We ran r²SCAN on orthorhombic Fe6CoRh5 (Immm) and found that its cell volume per atom is 13.1 Å^3/atom.
When monoclinic ordered Ga0.4Al0.6Sb0.2P0.8 (Cm) is calculated with N12, the cell volume per atom is 21.2 Å^3/atom.
When tetragonal LaSc3InN5 (P4mm) is calculated with r²SCAN, the cell volume per atom is 14.7 Å^3/atom.
When orthorhombic BaSrOTe (Pma2) (2/2 SL) is calculated with PBEsol, the cell volume per atom is 28.7 Å^3/atom.
When monoclinic Mg2Zn2Ga7 (C2/m) is calculated with r²SCAN, the cell volume per atom is 18.4 Å^3/atom.
We ran LDA on Pt2CuAl (P4/mmm) and found that its cell volume per atom is 13.3 Å^3/atom.
We ran LDA on Li4NI (P4/nmm) and found that its cell volume per atom is 19.3 Å^3/atom.
When rhombohedral Ba2MgAg6Ga (R-3m) is calculated with r²SCAN, the cell volume per atom is 25.9 Å^3/atom.
We ran r²SCAN on K3YSi2O7 (P63/mmc) and found that its cell volume per atom is 15.7 Å^3/atom.
When trigonal lithium zirconium nitride (Li2ZrN2) (P-3m1) is calculated with r²SCAN, the cell volume per atom is 10.1 Å^3/atom.
We ran r²SCAN on orthorhombic MgFeP (Pnma) and found that its cell volume per atom is 14.3 Å^3/atom.
When tetragonal PbGe4C (I-4m2) (under 3 GPa pressure) is calculated with PBEsol, the cell volume per atom is 20.4 Å^3/atom.
We ran SevenNet-0 (machine-learned potential) on rhombohedral MgSc2HfO6 (R3) and found that its cell volume per atom is 11.8 Å^3/atom.
When hexagonal zirconium nickel tin (ZrNiSn) (P63mc) is calculated with AM05, the cell volume per atom is 17.9 Å^3/atom. Experiment gives ZrNiSn (F-43m) a volume of 18.91 Å³/atom (diffraction).
When orthorhombic NiSbSe (Pmn21) is calculated with rev-vdW-DF2, the cell volume per atom is 19.6 Å^3/atom. Measurements on NiSbSe (P213) find a volume of 18.79 Å³/atom (diffraction).
When rhombohedral Na3CrV3Se8 (R-3m) is calculated with r²SCAN, the cell volume per atom is 21.8 Å^3/atom.
We ran r²SCAN on Hf2Ir6B (Fm-3m) and found that its cell volume per atom is 14.5 Å^3/atom.
We ran HSE06+D3 on Be4PoTe3 (P-43m) and found that its cell volume per atom is 21.8 Å^3/atom.
We ran r²SCAN on cubic LiTaFeGe (F-43m) and found that its cell volume per atom is 12.6 Å^3/atom.
When hexagonal V4C2SnPb (P-6m2) is calculated with MACE-MPA-0 (machine-learned potential), the cell volume per atom is 14.1 Å^3/atom.
We ran MACE-MPA-0 (machine-learned potential) on tetragonal tungsten digermanide (WGe2) (I4/mmm) ((110)-plane biaxial strain: +2.4%) and found that its cell volume per atom is 16.1 Å^3/atom.
We ran r²SCAN on orthorhombic ScTi2Al (Cmcm) and found that its cell volume per atom is 19.0 Å^3/atom.
When ScMgAu2Si2 (P-6m2) is calculated with r²SCAN, the cell volume per atom is 17.5 Å^3/atom.
We ran LDA on body-centered cubic argon and found that its cell volume per atom is 30.4 Å^3/atom.
We ran r²SCAN+rVV10 on rhombohedral Na3Bi3USe8 (R-3m) and found that its cell volume per atom is 28.0 Å^3/atom.
We ran rVV10 on monoclinic C18Br2F10N2S2 (P21/c) (under 8 GPa pressure) and found that its cell volume per atom is 11.1 Å^3/atom. Measurements on C18Br2F10N2S2 (P21/c) at ambient pressure find a volume of 14.10 Å³/atom (110 K, diffraction).
When tetragonal Fr3Ca2At2Br5 (I4/mmm) is calculated with r²SCAN+rVV10, the cell volume per atom is 41.7 Å^3/atom.
When monoclinic Ca4Zn2NiRu3 (Cm) is calculated with HISS, the cell volume per atom is 20.5 Å^3/atom.
When monoclinic KClO3 (P21/m) is calculated with r²SCAN+D3, the cell volume per atom is 16.5 Å^3/atom. As measured, it has a volume of 17.05 Å³/atom (diffraction).
We ran r²SCAN+rVV10 on triclinic MoGe3P5 (P-1) and found that its cell volume per atom is 18.0 Å^3/atom.
When Zn2Cr3O8 (C2/m) is calculated with r²SCAN, the cell volume per atom is 10.5 Å^3/atom.
When Ca3Al2Si3O12 (Ia-3d) is calculated with r²SCAN, the cell volume per atom is 10.4 Å^3/atom. Experiment gives Ca3Al2Si3O12 (Ia-3d) a volume of 10.38 Å³/atom (205 K, diffraction).